trigonal Sr₂RhGa₆ in P3̄m1 by r2SCAN meta-GGA → plasma frequency 4.02 eV, rms Fermi velocity 5.50 ×10⁵ m/s, resistivity times mean free path 18.3 ×10⁻¹⁶ Ω m², lowest plasma frequency 3.96 eV, highest plasma frequency 4.14 eV, resistivity times mean free path along best axis 16.5 ×10⁻¹⁶ Ω m²
tetragonal IrPdP in P4/nmm by r2SCAN meta-GGA → plasma frequency 3.02 eV, rms Fermi velocity 5.69 ×10⁵ m/s, resistivity times mean free path 33.0 ×10⁻¹⁶ Ω m², lowest plasma frequency 3.00 eV, highest plasma frequency 3.06 eV, resistivity times mean free path along best axis 31.8 ×10⁻¹⁶ Ω m²
orthorhombic CaMo₂B₆ in Immm by r2SCAN meta-GGA → plasma frequency 4.88 eV, rms Fermi velocity 5.37 ×10⁵ m/s, resistivity times mean free path 11.9 ×10⁻¹⁶ Ω m², lowest plasma frequency 4.62 eV, highest plasma frequency 5.33 eV, resistivity times mean free path along best axis 9.78 ×10⁻¹⁶ Ω m²
orthorhombic SrZn₅Ga₇ in Imm2 by r2SCAN meta-GGA → plasma frequency 6.30 eV, rms Fermi velocity 9.41 ×10⁵ m/s, resistivity times mean free path 12.5 ×10⁻¹⁶ Ω m², lowest plasma frequency 6.08 eV, highest plasma frequency 6.50 eV, resistivity times mean free path along best axis 11.6 ×10⁻¹⁶ Ω m²
YCo2 in P6/mmm by r2SCAN meta-GGA → plasma frequency 2.50 eV, rms Fermi velocity 4.05 ×10⁵ m/s, resistivity times mean free path 33.3 ×10⁻¹⁶ Ω m², lowest plasma frequency 1.17 eV, highest plasma frequency 2.95 eV, resistivity times mean free path along best axis 24.7 ×10⁻¹⁶ Ω m²
Ag2(O2)F3 in P-1 by r2SCAN meta-GGA → plasma frequency 0.58 eV, rms Fermi velocity 1.80 ×10⁵ m/s, resistivity times mean free path 279 ×10⁻¹⁶ Ω m², lowest plasma frequency 0.13 eV, highest plasma frequency 0.95 eV, resistivity times mean free path along best axis 112 ×10⁻¹⁶ Ω m²
orthorhombic La₂Pt₃Zn in Fmmm by r2SCAN meta-GGA → plasma frequency 3.44 eV, rms Fermi velocity 4.36 ×10⁵ m/s, resistivity times mean free path 19.5 ×10⁻¹⁶ Ω m², lowest plasma frequency 3.13 eV, highest plasma frequency 3.95 eV, resistivity times mean free path along best axis 14.3 ×10⁻¹⁶ Ω m²
orthorhombic In (indium) in Fmmm by r2SCAN meta-GGA → plasma frequency 9.82 eV, rms Fermi velocity 15.0 ×10⁵ m/s, resistivity times mean free path 7.97 ×10⁻¹⁶ Ω m², lowest plasma frequency 9.47 eV, highest plasma frequency 10.01 eV, resistivity times mean free path along best axis 7.64 ×10⁻¹⁶ Ω m²; vs measured: In (I4/mmm): plasma energy = 10.9 eV (unrestricted Drude plus two-Lorentz fit)
Sr2MgIr3Ga4 in P-4m2 by r2SCAN meta-GGA → plasma frequency 3.76 eV, rms Fermi velocity 4.55 ×10⁵ m/s, resistivity times mean free path 16.4 ×10⁻¹⁶ Ω m², lowest plasma frequency 2.69 eV, highest plasma frequency 4.20 eV, resistivity times mean free path along best axis 13.4 ×10⁻¹⁶ Ω m²
orthorhombic Ca₂RuPtSn₄ in Amm2 by r2SCAN meta-GGA → plasma frequency 3.66 eV, rms Fermi velocity 5.62 ×10⁵ m/s, resistivity times mean free path 22.4 ×10⁻¹⁶ Ω m², lowest plasma frequency 3.16 eV, highest plasma frequency 4.42 eV, resistivity times mean free path along best axis 15.3 ×10⁻¹⁶ Ω m²
MgNiBN in P4/nmm by r2SCAN meta-GGA → plasma frequency 2.33 eV, rms Fermi velocity 3.98 ×10⁵ m/s, resistivity times mean free path 41.7 ×10⁻¹⁶ Ω m², lowest plasma frequency 0.66 eV, highest plasma frequency 2.81 eV, resistivity times mean free path along best axis 29.0 ×10⁻¹⁶ Ω m²
orthorhombic HfTiIr in Imma by r2SCAN meta-GGA → plasma frequency 3.60 eV, rms Fermi velocity 3.57 ×10⁵ m/s, resistivity times mean free path 14.1 ×10⁻¹⁶ Ω m², lowest plasma frequency 3.17 eV, highest plasma frequency 4.04 eV, resistivity times mean free path along best axis 11.5 ×10⁻¹⁶ Ω m²
monoclinic La₃Au₇Ge₄ in C2/m by r2SCAN meta-GGA → plasma frequency 2.84 eV, rms Fermi velocity 4.28 ×10⁵ m/s, resistivity times mean free path 28.3 ×10⁻¹⁶ Ω m², lowest plasma frequency 2.28 eV, highest plasma frequency 3.53 eV, resistivity times mean free path along best axis 18.7 ×10⁻¹⁶ Ω m²
orthorhombic Ba₂Pd₅Cu₅ in Pmmm by r2SCAN meta-GGA → plasma frequency 4.16 eV, rms Fermi velocity 6.65 ×10⁵ m/s, resistivity times mean free path 19.6 ×10⁻¹⁶ Ω m², lowest plasma frequency 3.96 eV, highest plasma frequency 4.30 eV, resistivity times mean free path along best axis 18.2 ×10⁻¹⁶ Ω m²
orthorhombic RuRhPt in Imm2 by r2SCAN meta-GGA → plasma frequency 6.82 eV, rms Fermi velocity 4.81 ×10⁵ m/s, resistivity times mean free path 5.50 ×10⁻¹⁶ Ω m², lowest plasma frequency 6.40 eV, highest plasma frequency 7.44 eV, resistivity times mean free path along best axis 4.66 ×10⁻¹⁶ Ω m²
triclinic Pd₄Au₂Ga in P1 by r2SCAN meta-GGA → plasma frequency 4.33 eV, rms Fermi velocity 5.83 ×10⁵ m/s, resistivity times mean free path 16.2 ×10⁻¹⁶ Ω m², lowest plasma frequency 3.95 eV, highest plasma frequency 4.76 eV, resistivity times mean free path along best axis 13.6 ×10⁻¹⁶ Ω m²